{"compound": "RaOs2F12", "space_group": "P-1", "method": "HSE06", "computed energy gap [eV]": 3.68}
{"compound": "KSrHgAs", "space_group": "F-43m", "method": "HSE06", "computed energy gap [eV]": 1.26}
{"compound": "EuMg2Bi2", "space_group": "P-3m1, no. 164", "expt.": "band gap = 0.3 eV (powder, thermal gap from Arrhenius fit of intrinsic resistivity)", "method": "HSE06", "computed energy gap [eV]": 0.98}
{"compound": "SnCl2", "space_group": "C2/m, no. 12", "system": "+2.4% biaxial strain in the (100) plane", "expt.": "unstrained SnCl2 (Pnma): band gap = 3.9 eV", "method": "DD-RSH-CAM", "computed energy gap [eV]": 3.24}
{"compound": "Pd4As", "space_group": "P-42_1c, no. 114", "system": "(001) slab, 8.5 Å film", "method": "HSE06", "computed energy gap [eV]": 0.00}
{"compound": "K2CdSnI6", "space_group": "R3, no. 146", "system": "+2% biaxial strain in the (0001) plane, other dimensions held", "method": "HSE06", "computed energy gap [eV]": 1.99}
{"compound": "SrO", "space_group": "P42/mnm", "expt.": "SrO (Fm-3m): band gap = 5.8 eV", "method": "HSE06", "computed energy gap [eV]": 3.63}
{"compound": "Cu3N", "space_group": "Pm-3m, no. 221", "system": "+2.25% biaxial strain in the (001) plane, other dimensions held", "expt.": "unstrained Cu3N (Pm-3m): band gap = 1.75 eV", "method": "PBEsol+D3(BJ)", "computed energy gap [eV]": 0.35}
{"compound": "TbN", "space_group": "Fm-3m", "method": "B3LYP", "remark": "4f levels left out", "computed energy gap [eV]": 1.31}
{"compound": "Sr2Mg6Zn3", "space_group": "P-62m, no. 189", "method": "r2SCAN+D3(BJ)-ATM", "computed energy gap [eV]": 0.00}
{"compound": "CaMgZn2Bi2N6", "space_group": "P1, no. 1", "method": "HSE06", "computed energy gap [eV]": 1.01}
{"compound": "PbTe3", "space_group": "Im-3m, no. 229", "method": "HSE06", "computed energy gap [eV]": 0.00}